DFT results

Task: estimate the PBE result for CuPt [Pmmn, orthorhombic].
Answer: computed energy band gap 0.00 eV

Q: What does HSE06@PBE give for wurtzite zinc telluride [P6_3mc, hexagonal] (P = 6 GPa)?
A: The computed energy band gap is 2.53 eV.
Experiment gives ZnTe (P63mc) a band gap of 2.3 eV (nanostructure, micro-photoluminescence of single nanowires at room temperature).